Computed values

ZrHf₂C₃ (P-3m1, #164) | GGA-PBEsol | lowest zone-center optical phonon frequency (negative if imaginary) 123.1 cm-1 | αV/3 (300 K) 5.301 ppm/°C | linear thermal expansivity normal to the c-axis at 300 K 5.363 ppm/°C | c-axis coefficient of thermal expansion (CTE) at 300 K 5.178 ppm/°C | mean Gruneisen parameter ⟨γ⟩ (300 K) 1.567 | constant-pressure heat capacity at 300 K 113.58 J/(mol K)
Ta3ReTc2 (P-3m1) | PBEsol, harmonic | PBEsol first phonon gap edge ratio (upper/lower, 1 if gapless) 1.05 | PBEsol zero-point energy 32.3 meV atom⁻¹ | harmonic lattice entropy at 298 K from PBEsol phonons 187.2 J/(mol K)
GaZr₂Sc (P4/mmm, #123) | PET-OMat, quasi-harmonic to first order, at constant pressure (on a structure that the potential relaxed and DFT didn't) | constant-pressure heat capacity at 300 K from a machine-learning potential 96.8 J/(mol K)
ZnK₄P₂ (R-3m, #166) | GGA-PBEsol | 298.15 K entropy 287.84 J/(mol K)
L12 InPt₃ | GGA-PBEsol | lowest zone-center optical phonon frequency (negative if imaginary) 103.2 cm-1 | αV/3 (300 K) 10.10 ppm/°C | mean Gruneisen parameter ⟨γ⟩ (300 K) 2.697 | constant-pressure heat capacity at 300 K 101.20 J/(mol K) | 298.15 K entropy 165.00 J/(mol K)
AgCsCl₂ (P4/nmm, #129) | PBEsol, quasi-harmonic to first order, at constant pressure, with the electrons' part, if any | constant-pressure heat capacity at 300 K calculated with PBEsol 104.8 J/(mol K)
Ho2TlGe2 (P4/mbm) | a learned potential, quasi-harmonic to first order, at constant pressure, on a structure that the potential relaxed and DFT didn't | constant-pressure heat capacity at 300 K from a machine-learning potential 124.5 J/(mol K)
GaCaGeH (P3m1, #156) | PET-OMAD-S (machine-learned potential) | lowest zone-center optical phonon frequency (negative if imaginary) 143.3 cm-1 | αV/3 (300 K) 23.99 ppm/°C | linear thermal expansivity normal to the c-axis at 300 K 5.775 ppm/°C | c-axis coefficient of thermal expansion (CTE) at 300 K 60.43 ppm/°C | mean Gruneisen parameter ⟨γ⟩ (300 K) 1.863 | constant-pressure heat capacity at 300 K 81.24 J/(mol K)
SnSrLi₈ (R3m, #160), element: Sr | PBEsol, harmonic | PBEsol first phonon gap edge ratio (upper/lower, 1 if gapless) 1 | PBEsol zero-point energy 39.4 meV atom⁻¹ | harmonic lattice entropy at 298 K from PBEsol phonons 305 J/(mol K) | vibrational heat capacity at 298 K from PBEsol harmonic phonon calculations 225 J/(mol K) | normalized first moment of the Sr partial phonon DOS (PBEsol) 58 cm-1 | 1D u_rms (Sr, 298 K, PBEsol) 0.202 Å
FeTi (Pm-3m, #221) | PET-OMAD-S (machine-learned potential) | αV/3 (300 K) 9.144 ppm/°C | mean Gruneisen parameter ⟨γ⟩ (300 K) 1.692 | constant-pressure heat capacity at 300 K 45.60 J/(mol K) | 298.15 K entropy 49.68 J/(mol K); vs measured: heat capacity = 46.75 J/(mol K) (298 K), standard entropy = 52.72 J/(mol K) (298 K)
LiBeBO3 (P-1) | r2SCAN, harmonic | ω_upper/ω_lower of the lowest phonon gap (r2SCAN, 1 if none) 1.05 | DFT-r2SCAN zero point energy 112.4 meV atom⁻¹ | r2SCAN vibrational entropy at 298 K 63.6 J/(mol K)
KF (Fm-3m) | PET-OMAD-S (machine-learned potential) | αV/3 (300 K) 38.21 ppm/°C | mean Gruneisen parameter ⟨γ⟩ (300 K) 1.715 | constant-pressure heat capacity at 300 K 50.18 J/(mol K) | 298.15 K entropy 68.34 J/(mol K); vs measured: linear thermal expansion coefficient = 31.7 10⁻⁶/K (295 K, compiled room-temperature measurements), Grüneisen parameter = 1.45 (298.15 K, thermodynamic), heat capacity = 49 J/(mol K) (298 K), standard entropy = 66.6 J/(mol K) (298.15 K, evaluated compilation)
fluorite-type terbium dihydride (TbH2) | PBEsol, quasi-harmonic to first order, at constant pressure | constant-pressure heat capacity at 300 K calculated with PBEsol 34.8 J/(mol K)
wurtzite ZnSe (P63mc) | PET-OMAD-S (machine-learned potential) | lowest zone-center optical phonon frequency (negative if imaginary) 54.04 cm-1 | αV/3 (300 K) 8.947 ppm/°C | linear thermal expansivity normal to the c-axis at 300 K 9.055 ppm/°C | c-axis coefficient of thermal expansion (CTE) at 300 K 8.730 ppm/°C | mean Gruneisen parameter ⟨γ⟩ (300 K) 0.972 | constant-pressure heat capacity at 300 K 47.70 J/(mol K); vs measured: ZnSe (F-43m): linear thermal expansion coefficient = 7.1 10⁻⁶/K (273 K), Grüneisen parameter = 0.75 (high-temperature value, thermal expansion), heat capacity = 50 J/(mol K) (298 K, experimental value from handbooks); ZnSe (sphalerite, F-43m): linear thermal expansion coefficient = 7.1 10⁻⁶/K
AlGaSb2 (P-4m2) | PET-OMAD-S (machine-learned potential) | αV/3 (300 K) 5.410 ppm/°C | mean Gruneisen parameter ⟨γ⟩ (300 K) 0.592 | constant-pressure heat capacity at 300 K 93.44 J/(mol K) | 298.15 K entropy 143.68 J/(mol K)
lithium borofluoride (LiBF₄) (P2₁, #4) | a learned potential, harmonic, at constant volume, on a structure that the potential relaxed and DFT didn't | lattice specific heat Cv at 298 K (harmonic phonons, ML potential) 102.0 J/(mol K)